Computed values

With r2SCAN meta-GGA, we obtain for Sr2PtAu3Zn4 (space group P-4m2) an atomic volume of 20.8 Å³/atom.
With PET-OMat-S+D3(BJ) (machine-learned potential), we obtain for CH₃Br (space group P2₁/c, No. 14) an atomic volume of 13.7 Å³/atom.
Calculations on In₂AlPAs₂ (space group Imm2, No. 44) with GGA-PBEsol yield an atomic volume of 25.3 Å³/atom.
Calculations on CeDyN₂ (space group R-3m, No. 166) with r2SCAN meta-GGA yield an atomic volume of 15.4 Å³/atom.
Calculations on rock-salt NaBr with revPBE yield an atomic volume of 29.4 Å³/atom. Experimentally, it has a volume of 26.65 Å³/atom (305 K, diffraction).
Calculations on Ru2CuAl9 (space group P-3m1) with GGA-PBEsol yield an atomic volume of 14.2 Å³/atom.
Calculations on CaCu₄In (space group F-43m, No. 216) (at 6 GPa) with MS1 yield an atomic volume of 14.6 Å³/atom.
With SevenNet-l3i5 (machine-learned potential), we obtain for CdZnSe₂ (space group P-4m2, No. 115) (+2% biaxial strain in the (001) plane) an atomic volume of 27.0 Å³/atom.